Simulation summary

| crystal | space group | case | experiment | method | result |
|---|---|---|---|---|---|
| PtCd3 | #139 | - | - | PBEsol with the coupling to phonons | Sommerfeld coefficient 3.60 mJ/(mol K²) |
| LaBe2Al | Cmmm | - | - | r2SCAN | ρ_calc 3.71 g/cm³; signed distance to the hull of all other phases (positive above) 406 meV/atom; E_coh 3.67 eV/atom; DOS(EF) 0.40 per eV per atom |
| actinium oxybromide | #129 | - | density 7.89 g/cm³ (298 K) | r2SCAN | ρ_calc 7.61 g/cm³; signed distance to the hull of all other phases (positive above) -189 meV/atom |
| RhNiAl2 | P4/mmm | - | - | r2SCAN | formation enthalpy -0.90 eV/atom |
| EuPtAlSn | #36 | - | - | r2SCAN | formation enthalpy -0.89 eV/atom |
| Pd2SBr2 | #141 | - | - | rev-vdW-DF2 | ρ_calc 4.62 g/cm³ |
| SnSe2 | - | sheet, -1.2% biaxial strain in its plane | - | PBE | E(ε) − E(0) 2.997 meV/atom; average in-plane stress (tensile positive) -0.938 N/m |
| c-boron monoarsenide | - | 5 GPa | - | revPBE | reciprocal of the direction-averaged inverse hole effective mass 0.238 mₑ |
| Hg3PoBr4 | #1 | - | - | r²SCAN+rVV10 | calculated energy band gap 1.74 eV |
| TaSiC2 | #186 | - | - | PBEsol | mean density of states in a window of roughly ±0.2 eV centred on EF 0.356 states/eV per atom; Hill-averaged shear modulus GH 95.61 GPa; Hill Young's modulus EH 249.0 GPa; second-order elastic constant C11 387.9 GPa; second-order elastic constant C12 122.0 GPa; second-order elastic constant C13 113.5 GPa |
| rock-salt HfC | Fm-3m | -3% uniaxial strain along [001] | unstrained HfC (Fm-3m): resistivity 37 μΩ cm (295 K, handbook value); unstrained HfC (rock salt, Fm-3m): resistivity 45 μΩ cm | PBEsol | frequency of the lowest Γ-point optical mode (negative values denote imaginary frequencies) 426.7 1/cm; basal-plane ρe-ph at room temperature 12.75 μΩ-cm; c-axis electron-phonon resistivity at room temperature 11.17 μΩ-cm; electron-phonon coupling strength λ 0.169; electron MFP at room temperature 26.55 nm |
| Ga7As5Se2I2 | #44 | - | - | mBJ | calculated Eg^dir − Eg (mBJ) 0.00 eV |